Simulation summary

Task: estimate the GGA-PBEsol result for NiIn2 (I4/mcm) (remark: without LO-TO splitting).
Answer: top optical phonon 207 cm-1

Task: estimate the GGA-PBEsol result for rocksalt CsF (Fm-3m) (remark: without LO-TO splitting).
Answer: top optical phonon 119 cm-1
In experiments on CsF (Fm-3m), the highest zone-centre phonon is 127 cm⁻¹ (film, far-infrared transmission).

Q: What does GGA-PBEsol give for Sc2YN3 (I4/mmm) (remark: without LO-TO splitting)?
A: The top optical phonon is 587 cm-1.

Q: What does GGA-PBEsol give for Mg3Sb2 (P-3m1) (remark: without LO-TO splitting)?
A: The top optical phonon is 246 cm-1.

Q: What does GGA-PBEsol give for HfWTiC (P-6m2) (remark: without LO-TO splitting)?
A: The top optical phonon is 646 cm-1.

Q: What does PBE+D3(BJ) give for ZrSe2 (P-3m1) (remark: without LO-TO splitting)?
A: The top optical phonon is 250 cm-1.

Task: estimate the PET-OMAD-S (machine-learned potential) result for KLuS2 (R-3m) (remark: without LO-TO splitting).
Answer: top optical phonon 245 cm-1
In the lab, it shows a highest zone-centre phonon of 287 cm⁻¹ (single crystal, 300 K, Raman).

Task: estimate the r²SCAN result for NbZn2 (Fd-3m) (remark: without LO-TO splitting).
Answer: top optical phonon 330 cm-1